G₀W₀@r²SCAN (with r²SCAN's spin-orbit coupling added) predicts that calcite LuBO₃ has a computed least direct gap by G0W0 with spin-orbit coupling of 8.26 eV and a computed excess of the least direct gap over the band gap by G0W0 with spin-orbit coupling of 0.32 eV.

DFT-r2SCAN predicts that orthorhombic Ga₃Cu₂Y₂ (space group Cmcm, #63) has an electrons per atom (filled shells, Y 4d) of 2.1, a band centre from the Fermi level (filled shells, Y 4d) of -2.11 eV, an electrons per atom (filled shells, Cu 3d) of 9.7, a band centre from the Fermi level (filled shells, Cu 3d) of -3.09 eV, an electrons per atom (filled shells, Ga 4s) of 1.1 and a band centre from the Fermi level (filled shells, Ga 4s) of -6.56 eV.

DFT-r2SCAN predicts that tetragonal K₃O₃N(100) surface (space group I4cm, #108) (outermost layer K, subsurface O) has a tensile surface stress averaged over directions of 0.2 N/m.

DFT-r2SCAN predicts that Ca8AsP5 (space group I-4) has a bulk modulus of 52 GPa.

r²SCAN+U predicts that tetragonal NbTiCrO₆ (space group P4₂nm, #102) has a largest spin moment within a sphere of 2.41 μB and a best other order less best altermagnet of -1.3 meV per magnetic atom.

DFT-r2SCAN predicts that the interface between Ni₂Ge and InAlP₂(001) has an interface energy of 0.92 J/m².

r²SCAN+D3(BJ) predicts that a freestanding sheet of ε-InSe (1-layer slab) has a cleavage energy of 0.25 J/m2.

DFT-r2SCAN gives rhombohedral La₂O₃ (space group R3̄, #148) (remark: without LO-TO splitting) a top optical phonon of 542 cm-1. Experimentally, La2O3 (P-3m1) has a highest zone-centre phonon of 408 cm⁻¹ (single crystal, Raman spectroscopy).

r²SCAN+rVV10 gives trigonal Mo₂Ti(011̄2) surface (space group P3̄m1, #164) a surface energy of 3.04 J/m2.

r²SCAN+rVV10 predicts that C14 Cr₂Ti (external pressure of 9 GPa) has a density of states within about 0.4 eV of the Fermi level of 0.638 states/eV per atom.

DFT-r2SCAN predicts that tetragonal Al₂Nb₂Hf (space group P4/mbm, #127) has a reflectance (450 nm) of 47 %, a reflectance (550 nm) of 45 %, a reflectance (633 nm) of 45 % and a reflectance (650 nm) of 45 %.

DFT-r2SCAN predicts that tetragonal Pd₄IrY₅ (space group P4/mmm, #123) has a states at the Fermi level per eV per atom of its element (Y 4d) of 0.55, a states at the Fermi level per eV per atom of its element (Ir 5d) of 0.74 and a states at the Fermi level per eV per atom of its element (Pd 4d) of 0.16.

DFT-r2SCAN gives hexagonal Nb₃FeS₆(101̄0) surface (space group P6₃22, #182) (outermost layer FeNb₂S₄, subsurface Nb₂S₄) a surface energy of 1.48 J/m2.

DFT-r2SCAN gives Ir2MnGa (space group Fm-3m) an energy of formation of -0.50 eV/atom.

DFT-r2SCAN gives tetragonal NiCo₂Ta (space group P4/mmm, #123) a net moment of 0.22 μB/atom.

r²SCAN+rVV10 gives monoclinic Cu₂PbK₂Br₆ (space group C2/m, #12) a volume of 31.8 Å³/atom.

DFT-r2SCAN gives monoclinic Ni₇Pr (space group C2/m, #12) (remark: 4f moments left out) a largest atomic moment of 0.79 μB, a magnetisation of 0.37 T, a size of the spin polarisation at Fermi level of 61 % and a lead of parallel spins over the best other order of 23 meV per magnetic atom.

DFT-r2SCAN gives tetragonal ZnAu₃Mg₄Sr₂ (space group P4̄m2, #115) a density of 6.45 g/cm³.

r²SCAN+rVV10 predicts that orthorhombic CdTbCsSe₃ (space group Cmcm, #63) has a bulk over shear modulus of 1.51, a longitudinal sound speed of 3.01 km/s, a transverse sound speed of 1.78 km/s, a mean sound speed of 1.98 km/s, a Debye temperature of 187 K and a minimum lattice thermal conductivity of 0.37 W/(m K).

DFT-r2SCAN predicts that monoclinic MoDyO₄Cl (space group C2/m, #12) has a strongest infrared line of 771 cm-1, a strongest infrared line's intensity of 1482 km/mol, a total infrared intensity of 5339 km/mol and a highest polar longitudinal frequency of 1003 cm-1.

DFT (LDA) predicts that Co3Cu5 (space group P4/mmm) has a density of states within about 0.2 eV of the Fermi level of 0.911 states/eV per atom, a spin polarisation near the Fermi level of -62.75 % and a largest spin moment on one atom of 1.570 μB.

r²SCAN+U shifted to the HSE06 gap gives MnV(PO4)2 (space group P1) a refractive index at long wavelengths of 1.88, an electronic permittivity of 3.55, a refractive index at 589 nm of 1.85, a birefringence at long wavelengths of 0.060, a birefringence at 589 nm of 0.130 and an onset of direct absorption at 1 per μm of 1.85 eV.

DFT-r2SCAN predicts that triclinic Ga₂HgO₂Se₂ (space group P1, #1) has a density of 6.262 g/cm³, a mean distance to the nearest neighbour of 2.074 Å, a lattice constant a of 5.083 Å, a lattice constant b of 5.669 Å, a lattice constant c of 5.869 Å and a mean distance from the O site to its 3 nearest neighbours of 2.035 Å.

DFT-r2SCAN gives the neutral cobalt vacancy (V_Co) (14-fold site) in tetragonal Al₂Co₃Ir₂Ti (space group P4̄m2, #115) (vs. pure elements, 32 atoms/cell) a defect formation energy of 0.94 eV.

rVV10 predicts that monoclinic SnTiSe₂Te₂ (space group P2/m, #10) has a bulk modulus of 35 GPa.

DFT-r2SCAN gives cubic SnY₃N (space group Pm3̄m, #221) a plasma frequency of 4.17 eV, a rms Fermi velocity of 5.22 ×10⁵ m/s and a resistivity times mean free path of 14.9 ×10⁻¹⁶ Ω m².

DFT-r2SCAN predicts that CuGaTeS (space group Cc) has a density of 5.38 g/cm³, an energy above competing phases of 40 meV/atom and a cohesive energy of 3.47 eV/atom.

DFT-r2SCAN gives hexagonal Ti₃Se₄ (space group P6₃/m, #176) (remark: metallic, and in good metals electrons carry most of the heat) an electronic thermal conductivity by Wiedemann Franz at 300 K (PBEsol) of 12 W/(m K), a bulk over shear modulus of 1.37, a longitudinal sound speed of 4.72 km/s, a transverse sound speed of 2.87 km/s, a mean sound speed of 3.17 km/s, a Debye temperature of 338 K and a minimum lattice thermal conductivity of 0.75 W/(m K).

PET-OMat-S (machine-learned potential) predicts that tetragonal HfGa₂ZnN₄ (space group I4̄2m, #121) has a volume of 12.7 Å³/atom.

PBEsol+D3(BJ) predicts that Cl substituting for O in a sheet of TeO3 (1 in 24) (remark: doubtful) has a work function of 6.49 eV.

DFT-HSE06 predicts that orthorhombic NaCHN₄·H₂O (space group Pmma, #51) has a computed least direct gap of 6.08 eV.

HSE06 with spin–orbit coupling gives conduction electrons in monoclinic BaS₂C₂N₂ (space group C2/c, #15) a highest power factor over relaxation time (300 K) of 20 ×10¹⁰ W/(m K² s), a highest power factor over relaxation time (600 K) of 30 ×10¹⁰ W/(m K² s) and a highest power factor over relaxation time (900 K) of 36 ×10¹⁰ W/(m K² s).